Computed values

DFT (r2SCAN) gives VTaC2 (R-3m) a volumetric mass density of 10.48 g/cm³, a decomposition energy (negative if stable) of 62 meV per atom and a density of states at the Fermi energy of 0.35 per eV per atom.

r2SCAN+U gives NiCo2O5B (Pbam) a volume of 9.1 Å³ per atom.

rev-vdW-DF2 gives a sheet of alpha-SnO (P4/nmm) (3 layers) a cleaving energy of 0.42 J m-2.

DD-r2SCANH gives Ca2H2(CN2) (P-3m1) a minimum direct energy gap less the fundamental gap with the dielectric-dependent hybrid DD-r²SCANH of 0.95 eV.

DFT (PBEsol) predicts that Lu (lutecium) (P63/mmc) (under an applied pressure of 4 GPa) has a lowest ω_opt(Γ) (< 0 if imaginary) of 76.48 cm^-1, a phonon contribution to the basal-plane electrical resistivity at 300 K of 50.31 μΩ·cm, a c-axis resistivity due to electron-phonon scattering at 300 K of 23.96 μΩ·cm, an e-ph coupling constant of 0.638 and an electron mean free path at 300 K of 2.638 nm. Experiment gives Lu (P63/mmc) at ambient pressure a resistivity of 76.6 μΩ cm (in the basal plane, 295 K, handbook value), a resistivity of 34.7 μΩ cm (along c, 295 K, handbook value) and an electron–phonon coupling constant of 0.31.

DFT (r2SCAN) predicts that Na2Al2O(BO3)2 (P312) has a volumetric mass density of 2.52 g/cm³, a decomposition energy (negative if stable) of 12 meV per atom and a cohesive energy per atom of 5.97 eV atom⁻¹. In experiments on Na2Al2O(BO3)2 (trigonal, P-31c), the density is 2.532 g/cm³ (powder, calculated from X-ray cell, X-ray Rietveld refinement).

r2SCAN+rVV10 predicts that Hg3Na2S4 (P-1) has a volumetric mass density of 5.76 g/cm³, a decomposition energy (negative if stable) of 47 meV per atom and a cohesive energy per atom of 2.44 eV atom⁻¹.

r2SCAN+U+rVV10 predicts that V2K2HCl5 (Amm2) has a volumetric mass density of 2.60 g/cm³ and a decomposition energy (negative if stable) of 38 meV per atom.